MgAl2HfO6 (space group R3, rhombohedral)
functional: RPA@r²SCAN
remark: doubtful: it includes the strain energy of another functional's geometry
energy of formation: -3.38 eV/atom

YSbOSe2 (space group P4/nmm, tetragonal)
functional: r²SCAN+rVV10
field gradient Vzz (O): 0.55 ×10²¹ V/m²
field gradient's asymmetry (O): 0.00
quadrupole coupling size (O): 0.341 MHz
highest NQR line (O): 0.102 MHz

SrCeZn4 (space group Imm2, orthorhombic)
functional: r²SCAN
nearest neighbours (Zn–Zn): 2.64 Å
nearest neighbours (Ce–Zn): 3.11 Å
nearest neighbours (Sr–Zn): 3.17 Å

SrGeTeO6 (space group P312), Sb on Te's site
functional: r²SCAN with HSE06 band edges
remark: further charges may be stable
emission width at 300 K (electron capture at charge 0): 0.71 eV

ZrAgAl (space group Pnma, orthorhombic)
functional: r²SCAN
interband ε2 (3 eV): 11
interband ε2 (5 eV): 9.9

YIn2Sn (space group P4/mmm, tetragonal)
functional: r²SCAN+rVV10, with independent particles
film's extinction coefficient k at 193 nm: 2.28
film's refractive index n at 193 nm: 0.67

Rb3SrCe2O6 (space group C2/m, monoclinic)
functional: HSE
sizes of the largest moments within atomic spheres (Ce): 0.88 μB

wurtzite BP, +1.6% uniaxial strain along [0001], other dimensions held
functional: LDA
computed smallest direct gap: 2.813 eV
measured: BP (F-43m): smallest direct gap 4.25 eV (film, photo- and electroreflectance)

HoCuAs2 (space group P4/nmm, tetragonal)
functional: r²SCAN
remark: 4f moments left out
net moment: 0.00 μB/atom

V2O5 (space group Cmcm, orthorhombic), hole carriers
functional: HSE06 with spin–orbit coupling
highest power factor over relaxation time (300 K): 25 ×10¹⁰ W/(m K² s)
highest power factor over relaxation time (600 K): 30 ×10¹⁰ W/(m K² s)
highest power factor over relaxation time (900 K): 31 ×10¹⁰ W/(m K² s)

ordered Cd0.5Hg0.25Zn0.25Se0.5S0.5 (space group Pmm2, orthorhombic)
functional: GGA-PBEsol
mean electron mass: 0.05 m_e

ordered AgGe0.5Si0.5Se2 (space group Fmm2, orthorhombic)
functional: GGA-PBEsol
bulk modulus: 47 GPa

Rb5V2S6 (space group C2/c, monoclinic)
functional: r²SCAN+rVV10
energy above hull: 0.0 meV/atom
cohesive energy: 3.86 eV/atom
density: 2.86 g/cm³

ordered Ta0.5Nb2.5W2 (space group P4/mmm, tetragonal)
functional: r²SCAN
computed band gap with spin-orbit coupling: 0.00 eV

cotunnite-type CaF2
functional: r²SCAN
mean on site force constant (Ca): 143 N/m
mean on site force constant (F): 92 N/m

AgAlSe2 (space group P4_2/m, tetragonal), electrons as charge carriers
functional: r²SCAN with spin–orbit coupling
highest power factor over relaxation time (with a coefficient of at least 100 microvolt per K, 300 K): 3.8 ×10¹⁰ W/(m K² s)
highest power factor over relaxation time (with a coefficient of at least 100 microvolt per K, 600 K): 18 ×10¹⁰ W/(m K² s)

Y2Mg3Ag (space group Pmm2, orthorhombic)
functional: r²SCAN
mean Bader charge (Y): 1.17 e
mean Bader charge (Ag): -2.28 e

Nb6Zn6N (space group Fd-3m, cubic)
functional: r²SCAN
colour CIELAB (L*): 79
colour CIELAB (a*): 0.00
colour CIELAB (b*): 1
colour CIELAB (C*): 1

ordered Cd0.75Zn0.25Te (space group I-42m, tetragonal)
functional: r²SCAN with spin–orbit coupling
undoped Seebeck coefficient with scattering by density of states (600 K): -896 μV/K
undoped Seebeck coefficient with scattering by density of states (900 K): -596 μV/K

KAgPuBr6 (space group P-31c)
functional: r²SCAN+rVV10
volume: 34.4 Å³/atom

Rb2PaSb2S6 (space group C2/m, monoclinic)
functional: r²SCAN+rVV10 shifted to the HSE06 gap
refractive index at 589 nm (perpendicular to the ab plane): 2.35
refractive index at 589 nm (along a): 2.81
refractive index at 589 nm (along b): 2.84

Tl3PaU2Te6 (space group C2/m, monoclinic)
functional: r²SCAN+rVV10
band centre from the Fermi level (filled shells, Te 5p): -3.28 eV

Pd4S (space group P-42_1c, tetragonal)
functional: r²SCAN
phonon energy below which half of the resistivity at 77 K lies: 11 meV

orthorhombic perovskite ScVO3, start: r²SCAN
functional: G0W0 from r²SCAN
splitting of the conduction edge between the spins by G0W0 from r2SCAN: 0.99 eV
splitting of the valence edge between the spins by G0W0 from r2SCAN: 3.54 eV

VBe12 (space group I4/mmm, tetragonal)
functional: r²SCAN
vibrational free energy (50 K): 95 meV/atom
vibrational free energy (100 K): 94 meV/atom
vibrational free energy (200 K): 92 meV/atom
vibrational free energy (298 K): 84 meV/atom
vibrational free energy (600 K): 31 meV/atom
vibrational free energy (1000 K): -91 meV/atom

Mg5Au3Sn (space group P6_3/mcm, hexagonal)
functional: r²SCAN
width of hyperbolic range: 0.00 eV
mean interband ε2 from 800 to 2500 nm: 73

crystalline Pt3W/a-Al2O3
functional: r²SCAN
remark: a learned potential made the glass; this method failed its lab check
effective work function: 5.323 eV

Y4Al2O9 (space group P2_1/c, monoclinic), interstitial O (O_i), in the growth that favours it most
functional: r²SCAN with HSE06 band edges
formation energy with Fermi level at valence band top (charge +2): 0.53 eV
formation energy with Fermi level at valence band top (charge +1): 0.55 eV
formation energy with Fermi level at valence band top (charge 0): 1.66 eV
formation energy with Fermi level at valence band top (charge -1): 4.46 eV
formation energy with Fermi level at valence band top (charge -2): 6.75 eV

K4OsO4 (space group C2/m, monoclinic)
functional: r²SCAN
gap slope with pressure: 7.1 meV/GPa
computed gap slope with log volume: -0.22 eV
computed least direct gap slope with log volume: -0.46 eV
log moment slope with log volume: 0.08
hydrostatic bulk modulus: 30.7 GPa

LaRu(11-20) (space group P6_3/mmc, hexagonal), 7.3 Å film
functional: SOGGA
computed band gap: 0.00 eV

InGaVF6 (space group P312), at 300 K
functional: r²SCAN+U
lattice thermal conductivity (a): 1.3 W/(m K)
lattice thermal conductivity (b): 1.3 W/(m K)
lattice thermal conductivity (c): 0.48 W/(m K)

C10H11CdNO8 (space group P-1)
functional: r²SCAN+rVV10 shifted to the HSE06 gap
onset of direct absorption at 1 per μm: 3.82 eV
computed onset above band gap: 0.05 eV
onset of direct absorption at 10 per μm: 4.06 eV
direct absorption at 589 nm: 0.00 per μm
efficiency of an ideal solar cell 0.5 μm thick by direct absorption: 0.2 %